BeH2O2 (P212121, 20 atoms per cell, 5 K, diffraction) | measured | volume of the unit cell 147 Å³
YbClO (R-3m, hexagonal axes, 18 atoms per cell, powder, X-ray diffraction) | measured | volume of the unit cell 334 Å³
RuSe2 (Pa-3, Z = 4, powder, 298.15 K, X-ray diffraction) | measured | volume of the unit cell 209 Å³
CoSb3 (skutterudite, Im-3, Z = 8, powder X-ray diffraction reference card) | measured | volume of the unit cell 737 Å³
Ti (P63/mmc, 2 atoms per cell) | measured | volume of the unit cell 35 Å³
AlFe3 (Fm-3m, 16 atoms per cell, 295 K, room-temperature experimental value quoted from earlier work) | measured | volume of the unit cell 194 Å³
Ag2O (CdI2 type (C6), P-3m1, 3 atoms per cell, high-pressure phase) | measured | volume of the unit cell 40 Å³
Na3VB6O13 (P212121, 92 atoms per cell, 273 K, diffraction) | measured | volume of the unit cell 991 Å³
PdTe2 (P-3m1, 3 atoms per cell) | measured | volume of the unit cell 72 Å³
ZnS (sphalerite (zinc blende), F-43m, 8 atoms per cell) | measured | volume of the unit cell 158 Å³
Cu3SiMg2 (C14, P63/mmc, Z = 2) | measured | volume of the unit cell 171 Å³
AlBH5C5NCl6 (P3c1, Z = 6, 100 K, diffraction) | measured | volume of the unit cell 1920 Å³